- β-TeO<sub>3</sub>: PET-OMAD-S (machine-learned potential) frequency of the lowest Γ-point optical mode (negative values denote imaginary frequencies) 165.6 cm⁻¹, mean linear expansion coefficient α at 300 K 10.74 10⁻⁶/K, in-plane (⊥ c) coefficient of linear thermal expansion at 300 K 14.76 10⁻⁶/K, CTE ∥ c at 300 K 2.683 10⁻⁶/K, Grüneisen constant γ at 300 K 1.053, constant-pressure heat capacity (Cp) at 300 K 75.72 J/(mol K)
- TiGe in Pnma: PBEsol+DMFT electronic specific-heat coefficient γ 1.216 mJ/(mol K²)
- V2AlB6 in P6/mmm: DFT (r2SCAN) E<sub>hull</sub> 27 meV per atom, cohesive energy per atom 6.07 eV per atom, electronic DOS g(E<sub>F</sub>) 0.24 per eV per atom, bare Sommerfeld coefficient 4.95 mJ/(mol K²), ρ<sub>calc</sub> 4.47 g/cm^3
- LaIrAuAl<sub>5</sub> in No. 44: DFT (r2SCAN) E<sub>hull</sub> 53 meV per atom, cohesive energy per atom 4.79 eV per atom, electronic DOS g(E<sub>F</sub>) 0.29 per eV per atom, bare Sommerfeld coefficient 5.44 mJ/(mol K²), ρ<sub>calc</sub> 7.28 g/cm^3, SOC-corrected formation energy -0.743 eV per atom
- perovskite SrIrO<sub>3</sub> in No. 62: DFT (r2SCAN) E<sub>hull</sub> 50 meV per atom, cohesive energy per atom 5.28 eV per atom, electronic DOS g(E<sub>F</sub>) 0.40 per eV per atom, bare Sommerfeld coefficient 4.70 mJ/(mol K²), ρ<sub>calc</sub> 8.85 g/cm^3, SOC-corrected formation energy -1.829 eV per atom [experiment: Sommerfeld coefficient = 3 mJ/(mol K²)]
- LaCoAs<sub>2</sub> in No. 129: PBEsol+DMFT electronic specific-heat coefficient γ 9.428 mJ/(mol K²)
- GaCrV<sub>3</sub>Se<sub>8</sub> in No. 160: DFT (r2SCAN) lattice vibrational entropy at 50 K 39 J/(mol K), lattice vibrational entropy at 100 K 136 J/(mol K), lattice vibrational entropy at 200 K 306 J/(mol K), lattice vibrational entropy at 298 K 422 J/(mol K), lattice vibrational entropy at 600 K 641 J/(mol K), lattice vibrational entropy at 1000 K 806 J/(mol K)
- Y2Co3RuGe4 in P-4m2: PBEsol+DMFT electronic specific-heat coefficient γ 30.43 mJ/(mol K²)
- LaZn<sub>3</sub>Ga<sub>4</sub> in No. 123: DFT (r2SCAN) E<sub>hull</sub> 22 meV per atom, cohesive energy per atom 2.82 eV per atom, electronic DOS g(E<sub>F</sub>) 0.18 per eV per atom, bare Sommerfeld coefficient 3.28 mJ/(mol K²), ρ<sub>calc</sub> 6.80 g/cm^3
- Ba<sub>8</sub>Pt<sub>5</sub> in No. 38: DFT (r2SCAN) E<sub>hull</sub> 47 meV per atom, cohesive energy per atom 4.17 eV per atom, electronic DOS g(E<sub>F</sub>) 0.45 per eV per atom, bare Sommerfeld coefficient 13.7 mJ/(mol K²), ρ<sub>calc</sub> 7.56 g/cm^3, SOC-corrected formation energy -0.675 eV per atom
- Hg<sub>3</sub>HfSe<sub>2</sub>Cl<sub>6</sub> in No. 14: r2SCAN+rVV10 constant-volume heat capacity at 50 K 133 J/(mol K), constant-volume heat capacity at 100 K 214 J/(mol K), constant-volume heat capacity at 200 K 270 J/(mol K), constant-volume heat capacity at 298 K 286 J/(mol K), constant-volume heat capacity at 600 K 295 J/(mol K), constant-volume heat capacity at 1000 K 298 J/(mol K)
- monoclinic As<sub>2</sub>Se<sub>3</sub>: r2SCAN+rVV10 constant-volume heat capacity at 50 K 49.5 J/(mol K), constant-volume heat capacity at 100 K 86.0 J/(mol K), constant-volume heat capacity at 200 K 111.5 J/(mol K), constant-volume heat capacity at 298 K 118.5 J/(mol K), constant-volume heat capacity at 600 K 123.0 J/(mol K), constant-volume heat capacity at 1000 K 124.0 J/(mol K) [experiment: heat capacity = 121.6 J/(mol K) (298 K)]
- CrPa<sub>4</sub>O<sub>10</sub> in No. 2: DFT (r2SCAN) E<sub>hull</sub> 34 meV per atom, cohesive energy per atom 7.40 eV per atom, electronic DOS g(E<sub>F</sub>) 0.34 per eV per atom, bare Sommerfeld coefficient 12.0 mJ/(mol K²), ρ<sub>calc</sub> 9.63 g/cm^3, SOC-corrected formation energy -3.596 eV per atom
- γ1-Cr<sub>5</sub>Al<sub>8</sub> in No. 217: DFT (r2SCAN) E<sub>hull</sub> 61 meV per atom, cohesive energy per atom 3.71 eV per atom, electronic DOS g(E<sub>F</sub>) 0.34 per eV per atom, bare Sommerfeld coefficient 10.3 mJ/(mol K²), ρ<sub>calc</sub> 4.15 g/cm^3 [experiment: Cr5Al8 (γ, R3m): density = 4.22 g/cm³ (quenched from 1215 C, measured density)]
- EuCo2P2 in I4/mmm: DFT (r2SCAN) E<sub>hull</sub> 0.0 meV per atom, cohesive energy per atom 4.59 eV per atom, electronic DOS g(E<sub>F</sub>) 0.63 per eV per atom, bare Sommerfeld coefficient 7.45 mJ/(mol K²), ρ<sub>calc</sub> 7.15 g/cm^3 [experiment: Sommerfeld coefficient = 23.7 mJ/(mol K²) (from 1.8 to 5 K, by relaxation calorimetry, on a single crystal)]
- SmOF in No. 62: DFT (r2SCAN) constant-volume heat capacity at 50 K 12.9 J/(mol K), constant-volume heat capacity at 100 K 31.8 J/(mol K), constant-volume heat capacity at 200 K 53.7 J/(mol K), constant-volume heat capacity at 298 K 63.3 J/(mol K), constant-volume heat capacity at 600 K 71.4 J/(mol K), constant-volume heat capacity at 1000 K 73.5 J/(mol K)